Calculated properties

Calculations on RaLa3Ni2O8 in Amm2 with DFT-HSE06 yield a calculated least direct gap of 1.37 eV and a calculated band gap with spin-orbit coupling of 1.32 eV. Calculations on CrPd6Ag in P4/mmm with DFT-r2SCAN yield a states at the Fermi level per eV per atom of its element (Cr 3d) of 1.24, a states at the Fermi level per eV per atom of its element (Pd 4d) of 1.27 and a states at the Fermi level per eV per atom of its element (Ag 4d) of 0.10. Experiment gives PrH2 (Fm-3m) a volume of 13.99 Å³/atom (diffraction). Calculations on PrH2 in Fm-3m with revTPSS yield a volume of 14.1 Å³ per atom. Calculations on interstitial Li in Sc2(CN2)3 in R-3c (in equilibrium with the phases into which the crystal would decompose) with r2SCAN with HSE06 band edges (remark: further charges may be stable) yield a formation energy with Fermi level in mid gap of -0.06 eV. Calculations on Hf4ZnSnN2 in P-6m2 with DFT-r2SCAN yield an energy of formation of -1.07 eV per atom. Calculations on Sc3SiTe2 in C2/m with DFT (LDA) yield a calculated band gap of 0.00 eV. With PET-OMAD-S (machine-learned potential), we obtain for NbMo in Imm2 (remark: without LO-TO splitting) a top optical phonon of 255 cm⁻¹. Calculations on ZrCu4Al in P6/mmm with DFT-r2SCAN yield a states at the Fermi level per eV per atom of its element (Zr 4d) of 1.78, a states at the Fermi level per eV per atom of its element (Cu 3d) of 0.18 and a states at the Fermi level per eV per atom of its element (Al 3p) of 0.58. Calculations on CaScPt2Ga in I-4m2 with DFT-r2SCAN yield a states at the Fermi level per eV per atom of its element (Ca 3d) of 0.34, a states at the Fermi level per eV per atom of its element (Sc 3d) of 0.60, a states at the Fermi level per eV per atom of its element (Pt 5d) of 0.18, a states at the Fermi level per eV per atom of its element (Ga 4s) of 0.048 and a states at the Fermi level per eV per atom of its element (Ga 4p) of 0.54. Calculations on FeRh3Al2 in P4/mmm with DFT-HSE06 yield a net moment of 0.77 μB per atom. With r2SCAN+rVV10, we obtain for the (101) surface plane of Li5SbTe in P4/mmm a surface semilocal ionisation energy of 3.24 eV and a surface semilocal electron affinity of 2.10 eV. Calculations on Y2PdO4 in Pbca with DFT-r2SCAN yield an electron density of states mass of 5.0 m_e, an effective density of conduction states at 300 K of 2.8e+20 per cm³, a distance to the next conduction band of 0.00 eV, a hole mass of 2.2 m_e, a hole density of states mass of 11 m_e and an effective density of valence states at 300 K of 9.6e+20 per cm³. With DFT-r2SCAN, we obtain for Nd2SnS5 in Pbam a rms displacement at 298 K (S, a) of 0.094 Å, a rms displacement at 298 K (S, b) of 0.097 Å and a rms displacement at 298 K (S, c) of 0.083 Å. With r2SCAN+rVV10, we obtain for a-AsSeS (atomic ratio As:Se:S = 28:21:51) (remark: a learned potential made the glass; its conductivities tend to be high) a Cahill-Pohl minimum thermal conductivity at 300 K of 0.29 W/(m K), a Cahill-Pohl minimum thermal conductivity at high temperature of 0.30 W/(m K), a longitudinal speed of sound of 2.36 km/s and a transverse speed of sound of 1.27 km/s. With r2SCAN+rVV10 shifted to the HSE06 gap, we obtain for K2AcNpTe4 in P2/m a calculated onset above band gap of 0.34 eV, an onset of direct absorption at 10 per μm of 2.63 eV, a direct absorption at 589 nm of 0.55 per μm and an efficiency of an ideal solar cell 0.5 μm thick by direct absorption of 17.0 %. Calculations on CdMgZnTe3 in Cc with DFT-r2SCAN yield an energy of formation of -0.72 eV per atom. With M06-SX, we obtain for TaCu2Al3 in P4/mmm a calculated band gap of 0.00 eV. With DFT-r2SCAN, we obtain for antiperovskite Sc3AlC in Pm-3m a rms displacement along one axis at 298 K (Sc) of 0.074 Å, a rms displacement along one axis at 298 K (Al) of 0.083 Å and a rms displacement along one axis at 298 K (C) of 0.067 Å. Calculations on KNiH9C2O10 in P-1 with r2SCAN+U yield an energy above hull of 0.0 meV/atom and a density of 2.35 g/cm³. Calculations on Mg3Ta2O8 in C2/c with DFT-r2SCAN yield a mean on site force constant (Mg) of 193 N/m, a mean on site force constant (Ta) of 563 N/m and a mean on site force constant (O) of 246 N/m. With DFT-r2SCAN, we obtain for Sc3Cu3Ga8 in Immm a permittivity at 633 nm (ε1) of 3.8 and a permittivity at 633 nm (ε2) of 30. With r2SCAN+rVV10, we obtain for tetragonal SnO2(101)/trigonal TiS2(0001) a work of separation of 0.40 J/m², a shortest distance across of 2.92 Å and an interface dipole of 0.55 eV. With DFT-r2SCAN, we obtain for TiAl2Si in I4/mmm a nearest neighbours (Al–Al) of 2.63 Å and a nearest neighbours (Ti–Si) of 2.63 Å. With DFT-r2SCAN, we obtain for TaVMn in Cmcm an energy of formation of -0.09 eV per atom.